Simulation summary

Calculations on zinc-blende boron nitride (+2% equibiaxial strain in (111), other strain components zero) with LDA yield a hole effective mass m$_{h}$* harmonically averaged over directions of 0.564 m₀, a strain-induced change in total energy of 14.19 meV atom⁻¹ and a ⟨σ$_{∥}$⟩ (tension positive) of 20.55 GPa. With LDA, we obtain for Ge3SiO8 in Immm (-2.4% uniaxial strain along [100]) a hole effective mass m$_{h}$* harmonically averaged over directions of 1.335 m₀, a strain-induced change in total energy of 8.119 meV atom⁻¹ and an axial stress under uniaxial loading (tensile positive) of -12.64 GPa. Calculations on half-Heusler ScNiSb in F$\bar{4}$3m, #216 (+1% equibiaxial strain in (111), other strain components zero) with PBEsol (remark: doubtful: the gap is so narrow that the bands may be inverted) yield a hole effective mass m$_{h}$* harmonically averaged over directions of 0.352 m₀. With PBEsol, we obtain for strontium calcium magnesium antimonide (SrCaMg$_{4}$Sb$_{4}$) in C2/m, #12 a hole effective mass m$_{h}$* harmonically averaged over directions of 0.213 m₀, a G$_{H}$ of 27.04 GPa, a modulus of elasticity (Hill average) of 66.70 GPa, a frequency of the highest optical mode at Γ in the computed cell of 278.5 cm-1, an energy relative to the composition-weighted average of CaMg$_{2}$Sb$_{2}$ and SrMg$_{2}$Sb$_{2}$ in their P$\bar{3}$m1 forms of 3.870 meV atom⁻¹ and a polycrystalline Poisson's ratio ν (Hill average) of 0.233. With r²SCAN+D4, we obtain for Ga2AlBN4 in P-42m a hole effective mass m$_{h}$* harmonically averaged over directions of 0.612 m₀. Calculations on antifluorite lithium selenide (-1.6% axial strain in the [001] direction) with PBEsol yield a hole effective mass m$_{h}$* harmonically averaged over directions of 0.545 m₀, a G$_{H}$ of 27.25 GPa, a modulus of elasticity (Hill average) of 65.44 GPa, a strain-induced change in total energy of 0.866 meV atom⁻¹ and an axial stress under uniaxial loading (tensile positive) of -0.966 GPa. With TASK, we obtain for HgZnSeTe in R3m a hole effective mass m$_{h}$* harmonically averaged over directions of 0.141 m₀. Calculations on magnesium cadmium oxide (Mg$_{2}$CdO$_{3}$) in Immm, #71 (-3% (001) biaxial strain) with PBEsol (remark: doubtful) yield a hole effective mass m$_{h}$* harmonically averaged over directions of 1.259 m₀. Calculations on LiI (lithium iodide) in Fm$\bar{3}$m, #225 with PBEsol yield a hole effective mass m$_{h}$* harmonically averaged over directions of 0.763 m₀, a G$_{H}$ of 15.00 GPa, a modulus of elasticity (Hill average) of 36.86 GPa, a C$_{11}$ of 42.59 GPa, a C$_{12}$ of 12.61 GPa and a C$_{44}$ of 15.01 GPa. Experiment gives it a shear modulus of 10.89 GPa (NaCl structure, polycrystal, 298 K, Voigt-Reuss-Hill average of single-crystal constants, from single-crystal elastic constants), a Young's modulus of 27.45 GPa (NaCl structure, polycrystal, 298 K, Voigt-Reuss-Hill average of single-crystal constants, from single-crystal elastic constants), a C11 of 29.07 GPa (NaCl type, single crystal, 295 K), a C12 of 14 GPa (300 K) and a C44 of 13.5 GPa (rock salt, single crystal). With RPBE, we obtain for wurtzite zinc oxide a hole effective mass m$_{h}$* harmonically averaged over directions of 0.534 m₀. Measurements on ZnO (P63mc) find a hole mass of 0.59 m_e (wurtzite). Calculations on cubic ceria (-1% axial strain in the [111] direction) with PBEsol (remark: doubtful) yield a hole effective mass m$_{h}$* harmonically averaged over directions of 1.342 m₀. With PBEsol, we obtain for ordered In$_{0.5}$Al$_{0.5}$P in P3m1, #156 a hole effective mass m$_{h}$* harmonically averaged over directions of 0.296 m₀, a G$_{H}$ of 36.98 GPa, a modulus of elasticity (Hill average) of 95.39 GPa, a C$_{11}$ of 128.4 GPa and a C$_{12}$ of 54.02 GPa.